Calculated properties

Within PW91, WCu [P4/nmm] (-1.6% biaxial strain in the (100) plane) is found to have a calculated E_g of 0.0 eV. Li₂H₂SbCl [Pm] (at 7.5 GPa) was studied in DFT-HSE06, where its calculated E_g equals 0.0 eV. α-gallium nitride (+1.5% biaxial strain in the (0001) plane) was studied in HSE06@PBE, where its calculated E_g equals 3.0 eV. As measured, unstrained GaN (P63mc) has a band gap of 3.39 eV (300 K). Rb2PdS2 [Immm] was studied in DFT-HSE06, where its calculated E_g equals 2.3 eV. Within DFT-HSE06, Cs3AgTeSe [R3c] is found to have a calculated E_g of 2.7 eV. Within HSE06@PBE, MgZnO2 [P3m1] (-3% biaxial strain in the (0001) plane) is found to have a calculated E_g of 3.6 eV. When MgZnO2 (alloy, P63mc) is measured, the band gap is 4.5 eV (film). t-hafnia was studied in GW (G0W0@PBE), where its calculated E_g equals 6.4 eV. In the lab, HfO2 (phase not stated) shows a band gap of 5.8 eV (approximate). Within DFT-HSE06, BiB₂O₄F [P3₂] is found to have a calculated E_g of 6.0 eV. As measured, BiB2O4F (P32) has a band gap of 4.43 eV (powder, 295 K, UV-Vis diffuse reflectance). Within DD-RSH-CAM with spin-orbit coupling, Na₂PtH₆ [Fm3̄m] is found to have a calculated E_g of 5.9 eV. carbon [Fd3̄m] (+1% biaxial strain in the (001) plane) was studied in GW (G0W0@PBEsol), where its calculated E_g equals 5.0 eV. Experimentally, C (diamond, Fd-3m) has a band gap of 5.45 eV (undoped). body-centered cubic vanadium (+1.5% uniaxial strain along [001], other dimensions held) was studied in DFT-r2SCAN, where its calculated E_g equals 0.0 eV. In experiments on unstrained V (Im-3m), the band gap is 0 eV (a metal, no gap). Within DFT-r2SCAN, NaLiTa₂S₄ [Pnnm] is found to have a calculated E_g of 0.8 eV.